Computed values

Ga2PAs (P3m1), (11-20) surface, 7.8 Å film by PBEsol → γ$_{surf}$ 0.7 J/m²
Ga2PSb (P3m1) by PBEsol → cell volume per atom 24 Å3/atom
hexagonal MoP (P-6m2), biaxial ε$_∥$ = +4.5%, (10-10) plane by PBEsol → c 3.316 Å, ρ$_{calc}$ 7.071 g/cm³, average nearest-neighbour interatomic distance 2.466 Å, shortest Mo–X distance (X in the first shell) 2.466 Å, maximum distance from Mo to its first-shell neighbors 2.508 Å, out-of-plane strain ε$_⊥$ for the (10-10) orientation -3.400 %; vs expt.: unstrained MoP (P-6m2): density 7.5 g/cm³; unstrained MoP (WC type, hexagonal, P-6m2): a = 3.23, c = 3.207 Å
YFe3 (Pm-3m) by r2SCAN → magnetization M 1.7 μB per atom; vs expt.: YFe3 (R-3m): saturation moment per atom 1.31 μB
BiIrSe2S (Pnma) by r2SCAN+rVV10 → cell volume per atom 22 Å3/atom
NbAs2S2 (P-3m1) by r2SCAN+D3 → cell volume per atom 21 Å3/atom
tetragonal Nb$_2$Rh$_2$GaSb (I-42d) by HSE06 → computed E$_g$^dir 0.90 eV
rhombohedral Sc$_3$GaO$_6$ (R3), biaxial ε$_∥$ = -3%, (11-20) plane by PET-MAD-S 1.6 (machine-learned potential) → E$_{strained}$ − E$_{unstrained}$ 20.17 meV per atom, direction-averaged in-plane stress σ$_{ip}$ (positive for tension) -10.03 GPa